antifluorite Na2Se (#225), ε_biax = -2% in the (110) plane / DFT (LDA) / E_strain 3.467 meV/atom / average in-plane normal stress (+ tensile, − compressive) -1.171 GPa
Cs2TeSe2 (Cmc21) / r2SCAN+rVV10 / magnetization M 0.00 μ_B/atom
LiBeBO3 (#9) / DFT-r2SCAN / magnetization M 0.00 μ_B/atom
Li3Pd2H5 (#71) / DFT-r2SCAN / volumetric mass density 4.39 g/cm^3 / energy relative to competing phases 21 meV/atom / cohesive energy per atom 2.85 eV/atom / D(E_F) 0.11 per eV per atom
α-MoB2 (#191), at p = 5 GPa / PET-OMAD-S (machine-learned potential) / lowest optical phonon frequency at Γ (imaginary shown as negative) 318.5 cm^-1
MgZnO2 (#187), ε_biax = -3% in the (0001) plane / optB88-vdW / harmonic mean of the directional hole effective masses 1.030 mₑ / E_strain 19.69 meV/atom / average in-plane normal stress (+ tensile, − compressive) -9.377 GPa
Lu7Ru2Te2 (#44), NSP calculation / DFT-r2SCAN / shear modulus μ 36.9 GPa / modulus of elasticity 95 GPa
HgZnSe2 (#160) / DFT (LDA) / mean atomic volume 25.1 Å³/atom
CsTlTe2 (#140) / r2SCAN+rVV10 / shear modulus μ 10.4 GPa / modulus of elasticity 26.2 GPa
B1 PbSe / DFT-PBEsol / bulk modulus 54 GPa [observed: bulk modulus = 50 GPa]
B11 ZrAg (P4/nmm) / DFT-r2SCAN / mean atomic volume 20.0 Å³/atom [observed: volume = 19.85 Å³/atom (diffraction)]
V2AsF3 (#139) / r2SCAN+U / E_f -1.79 eV/atom